Simulation summary

crystal & space group & case & method & remark & highest zone-center phonon [cm⁻¹] & measured \\
\hline
antifluorite Mg2Sn & Fm-3m & +3% biaxial strain in the (001) plane & optB88-vdW & without LO-TO splitting & 246 & unstrained Mg2Sn (antifluorite, Fm-3m): highest zone-centre phonon 221 cm⁻¹ (ceramic, 300 K, Raman spectroscopy) \\
NaGeBr3 & R3c & - & r2SCAN+rVV10 & without LO-TO splitting & 219 & - \\
Si2N2O & Cmc21 & at 8 GPa & PET-OMAD-S (machine-learned potential) & without LO-TO splitting & 1060 & - \\
RbHClF & Cm & - & r2SCAN & without LO-TO splitting & 2626 & - \\
CsZnCl$_3$ & Pm$\bar{3}$m & - & MACE-MPA-0+D3(BJ) (machine-learned potential) & without LO-TO splitting & 207 & - \\
TiSiO4 & F-43m & - & rigid-ion Morse (force field) & without LO-TO splitting & 1058 & - \\
antiperovskite Sc3InB & Pm-3m & - & PBE & without LO-TO splitting & 436 & - \\
VB$_2$PO$_8$ & P$\bar{4}$ & - & r2SCAN & without LO-TO splitting & 1169 & - \\
rutile GeO2 & P42/mnm & - & CHGNet 0.3.0 (machine-learned potential) & without LO-TO splitting & 766 & highest zone-centre phonon 870 cm⁻¹ (rutile, single crystal, nonpolarized backscattering Raman) \\
Ti3Ru2Al & P4/mmm & - & PET-OMat-S (machine-learned potential) & without LO-TO splitting & 329 & - \\
AuCu3-type ScGa$_3$ & - & under biaxial strain of -2.25% in the (111) plane, other dimensions fixed & PBE & without LO-TO splitting & 263 & - \\
D022 TiAl$_3$ & I4/mmm & - & EAM (force field) & doubtful: it relaxed to a cell whose proportions differ from the given one's by over 8%; without LO-TO splitting & 386 & - \\
rutile SnO$_2$ & P4$_2$/mnm & starting from orthorhombic Pnnm & PBEsol & without LO-TO splitting & 733 & highest zone-centre phonon 776 cm⁻¹ (rutile, B2g Raman) \\
AlTaC$_2$ & R$\bar{3}$m & - & PET-MAD-S 1.6 (machine-learned potential) & without LO-TO splitting & 812 & - \\
TiWRuAl & F-43m & - & PBEsol & without LO-TO splitting & 330 & - \\
NaN3 & R-3m & at 3 GPa & PBEsol & without LO-TO splitting & 2294 & - \\
Rb$_2$ZrBr$_6$ & Fm$\bar{3}$m & - & r2SCAN+rVV10 & without LO-TO splitting & 231 & - \\
CuBr & P4/nmm & - & r2SCAN & without LO-TO splitting & 168 & CuBr (F-43m): highest zone-centre phonon 138 cm⁻¹ (single crystal, 80 K, Raman) \\
rock-salt NaBr & - & - & PBE & without LO-TO splitting & 122 & NaBr (Fm-3m): highest zone-centre phonon 135 cm⁻¹ (film, far-infrared transmission) \\
NiAs-type PtSn & P63/mmc & at 4 GPa & LDA & without LO-TO splitting & 207 & - \\
full-Heusler ZrNi$_2$In & - & - & PET-OMAD-S (machine-learned potential) & without LO-TO splitting & 199 & - \\
zincite (ZnO) & - & uniaxial [0001] strain of -2% & PBEsol & without LO-TO splitting & 532 & ZnO (P63mc): highest zone-centre phonon 552 cm⁻¹ (the silent B1 mode, at 10 K, by inelastic neutron scattering, on a single crystal) \\
MgSbSe$_2$I & C2/m & - & r2SCAN+rVV10 & without LO-TO splitting & 270 & - \\
CsLiHf$_2$S$_5$ & Cmcm & - & r2SCAN+rVV10 & without LO-TO splitting & 517 & - \\